crystal & symmetry & system & functional & remark & result & experimental value \\
\hline
AlGaZnTe4 & I-4 & - & r²SCAN+rVV10 & - & energy above the convex hull 1 meV/atom; cohesive energy Ec 3.14 eV/atom; mass per unit volume 5.27 g/cc; formation energy E_f calculated with spin–orbit coupling (SOC) -0.489 eV/atom & - \\
W3V2Hf2 & R-3m & - & HSE06 & - & average volume per atom 16.5 A^3/atom & - \\
Ru2ScSi & Cmcm & - & r²SCAN & - & intensity reflection coefficient at 450 nm 49 %; intensity reflection coefficient at 550 nm 50 %; intensity reflection coefficient at 633 nm 49 %; intensity reflection coefficient at 650 nm 50 % & - \\
4H-SiC channel with an a-La0.7Ca0.3O1.35 dielectric & - & - & r²SCAN & a learned potential made the glass & mass density of the insulator 5.060 g/cc; gate dielectric optical permittivity ε_opt 3.830 & - \\
RbLiMgCl4 & I4mm & - & PBEsol & - & softest optical mode frequency at q = 0 (negative if unstable) -162.4 1/cm; mean high-frequency relative permittivity 2.620; orientationally averaged refractive index in the long-wavelength limit 1.619; refractive index difference ne − no -0.018 & - \\
SnCu2MgS4 & P-42m & - & GW (G₀W₀@r²SCAN) & - & theoretical bandgap 0.97 eV & SnCu2MgS4 (I-42m): band gap = 1.6 eV \\
Ba9La2S12 & C2/m & - & r²SCAN+rVV10 & - & effective hole mass along a direction tilted 3° from the normal to the b–c plane 3.3 mₑ; mh* (∥ b) 3.6 mₑ; hole effective mass at 3 degrees from the crystallographic c direction 5.7 mₑ & - \\
Al13Au9La4 & P-6m2 & - & r²SCAN & - & spectral width of the hyperbolic regime 0.00 eV; average interband ε₂ between 800 and 2500 nm 43 & - \\
HgTe & P3221 & +1% biaxial strain in the (11-20) plane & optB88-vdW & - & average volume per atom 32.6 A^3/atom & unstrained HgTe (F-43m): volume = 33.85 Å³/atom (diffraction) \\
GaIn2MnO6 & P1 & - & r²SCAN+U shifted to the HSE06 gap & - & direct absorption edge (α = 1 μm⁻¹) 2.89 eV; theoretical absorption onset relative to the band gap 0.00 eV; direct absorption edge (α = 10 μm⁻¹) 4.17 eV; α at 589 nm (direct transitions only) 0.00 per μm; ideal solar conversion efficiency of a 0.5 micron thick PV cell without phonon-assisted absorption 4.4 % & - \\
Sn4Zr2HfSb2 & C2 & - & HSE06 with spin-orbit coupling & - & theoretical bandgap 0.00 eV & - \\
Mo5Ru3 & Cmmm & - & PBEsol+DMFT & - & largest persistent d-electron local moment in the paramagnet 0.156 μB; max. d-shell μ_inst 1.786 μB; quasiparticle mass enhancement 1.162 & - \\
rutile SnO2 & P42/mnm & diffusion of tin-site gallium via tin vacancies, charge state -5 & HSE06 & r2SCAN's barrier changed by -0.32 eV from the smaller supercell to the larger, so it may not be converged in the cell's size; The guest and the vacancy have formal charges of one sign, so they may repel, and be kept together only by the definition & [0 0 1] migration barrier 2.02 eV; energy of the highest saddle point for an impurity jump 1.73 eV & - \\
Hf3BN2 & Immm & - & HISS+SOC & - & D(E) averaged from about 0.2 eV below to about 0.2 eV above EF 0.164 states/eV per atom & - \\
(0001)-oriented TiGe2 surface & P6222 & terminated by TiGe2 over TiGe2 & r²SCAN & - & surface energy per unit area 1.59 J m⁻² & - \\
Li2CdSiS2Se2 & Cc & +1.5% biaxial strain in the (001) plane, other dimensions held & r²SCAN & - & theoretical smallest valence-to-conduction band gap at the same k-point 2.322 eV & - \\
CuLaBa3As4 & P4/mmm & - & r²SCAN & - & formation energy from the elements -1.03 eV/atom & - \\
Sr2Ca6Ir & Fm-3m & - & r²SCAN & - & ħω_ph at 50% of cumulative ρ(77 K) 7.3 meV & - \\
InZr2ScB & P4/mmm & - & r²SCAN & - & optical dielectric constant (real part, 633 nm) 12; absorptive part ε2 of the complex permittivity for 633 nm light 20 & - \\
NbLaBa2O6 & C2/m & - & r²SCAN & - & main Raman peak position 106 1/cm; percent area of the most intense Raman band 20; scattering efficiency of the most intense Raman band 120 ×10⁻⁹ per cm per sr; Raman scattering efficiency integrated over the whole spectrum 610 ×10⁻⁹ per cm per sr; mean ε∞ 4.49 & - \\
Cu2ZrO4 & P2 & - & r²SCAN & - & mass per unit volume 6.14 g/cc; energy above the convex hull of competing phases 40 meV/atom; cohesive energy Ec 5.55 eV/atom & - \\
GaFe2CrN & C2/m & - & r²SCAN & - & 46 component of the elastic stiffness tensor in Voigt notation 1.2 GPa & - \\
TeOF2 & P21 & electrons & HSE06+SOC & - & Seebeck coefficient α for a doping density of 1e+18/cm³ at 300 K -599 uV/K; Seebeck coefficient α for a doping density of 1e+19/cm³ at 300 K -401 uV/K; Seebeck coefficient α for a doping density of 1e+20/cm³ at 300 K -209 uV/K; Seebeck coefficient α for a doping density of 1e+21/cm³ at 300 K -66 uV/K & - \\
VZrF6 & Fm-3m & - & r²SCAN & - & magnetization M 0.00 Bohr magnetons per atom & - \\